First-principles data

| formula | space group | theory | result | observed |
|---|---|---|---|---|
| Fe3Co2 | #139 | r2SCAN meta-GGA | shear modulus G 107 GPa; modulus of elasticity in tension 272 GPa; ν 0.27; mass density 8.24 g/cm^3; bulk modulus 196 GPa; universal anisotropy index A^U 0.53 | - |
| Ga2VO4 | Imma | r2SCAN+U+rVV10 | shear modulus G 83 GPa; modulus of elasticity in tension 218 GPa | - |
| CdZn2Se3 | #36 | r2SCAN+rVV10 | shear modulus G 23 GPa; modulus of elasticity in tension 61 GPa | - |
| Ba3Sb4O | #14 | r2SCAN+rVV10 | shear modulus G 13.6 GPa; modulus of elasticity in tension 35.5 GPa; ν 0.30; mass density 5.63 g/cm^3; bulk modulus 29.4 GPa; universal anisotropy index A^U 0.37 | - |
| CaMg8Ir4 | #139 | r2SCAN meta-GGA | shear modulus G 40.1 GPa; modulus of elasticity in tension 105 GPa; ν 0.31; mass density 7.01 g/cm^3; bulk modulus 93.0 GPa; universal anisotropy index A^U 0.67 | - |
| NaLaCoWO6 | P21 | r2SCAN+U | shear modulus G 61.5 GPa; modulus of elasticity in tension 161 GPa; ν 0.31; mass density 6.86 g/cm^3; bulk modulus 139 GPa; universal anisotropy index A^U 0.04 | - |
| Co4Pt3 | #139 | r2SCAN meta-GGA | shear modulus G 87.8 GPa; modulus of elasticity in tension 234 GPa; ν 0.33; mass density 15.1 g/cm^3; bulk modulus 226 GPa; universal anisotropy index A^U 2.0 | - |
| Sb2As3Se9 | #14 | r2SCAN+rVV10 | shear modulus G 11 GPa; modulus of elasticity in tension 28 GPa | - |
| fangite (Tl3AsS4) | - | r2SCAN+rVV10 | shear modulus G 6.5 GPa; modulus of elasticity in tension 17.8 GPa; ν 0.37; mass density 6.23 g/cm^3; bulk modulus 22.6 GPa; universal anisotropy index A^U 3.2 | density = 6.2 g/cm³ |
| YNi4Au8 | #139 | r2SCAN meta-GGA | shear modulus G 42.1 GPa; modulus of elasticity in tension 115 GPa; ν 0.36; mass density 15 g/cm^3; bulk modulus 141 GPa; universal anisotropy index A^U 0.47 | - |
| Ni5Fe6SiO16 | #10 | r2SCAN meta-GGA | shear modulus G 76 GPa; modulus of elasticity in tension 203 GPa | - |
| NiSbO2 | #20 | r2SCAN+U | shear modulus G 35.8 GPa; modulus of elasticity in tension 92.5 GPa; ν 0.29; mass density 6.35 g/cm^3; bulk modulus 72.3 GPa; universal anisotropy index A^U 0.96 | - |
| Sr2Bi2Se5 | #164 | r2SCAN+rVV10 | shear modulus G 23.2 GPa; modulus of elasticity in tension 57.7 GPa; ν 0.25; mass density 6.15 g/cm^3; bulk modulus 36.5 GPa; universal anisotropy index A^U 1.3 | - |
| LaPtInH2 | #194 | r2SCAN meta-GGA | shear modulus G 41 GPa; modulus of elasticity in tension 106 GPa | - |
| TiO2-II | - | r2SCAN meta-GGA | shear modulus G 93.7 GPa; modulus of elasticity in tension 247 GPa; ν 0.32; mass density 4.33 g/cm^3; bulk modulus 228 GPa; universal anisotropy index A^U 0.26 | density = 4350 kg/m³, or 4.35 g/cm³ (α-PbO2 type, theoretical density from unit cell), bulk modulus = 206 GPa (quasi-hydrostatic compression in a laser-heated diamond anvil cell); TiO2 (P42/mnm): Poisson's ratio = 0.28 (296 K, purity 99.6%, sample density 4.01 g/cm3); TiO2 (phase not stated): Young's modulus = 284.2 GPa (ceramic, pore-free); TiO2 (rutile, P42/mnm): shear modulus = 109.48 GPa (single crystal, 298 K, Hill average from single-crystal constants, Brillouin scattering) |
| Ca3WO6 | #148 | r2SCAN meta-GGA | shear modulus G 52.7 GPa; modulus of elasticity in tension 138 GPa; ν 0.31; mass density 4.79 g/cm^3; bulk modulus 118 GPa; universal anisotropy index A^U 0.25 | - |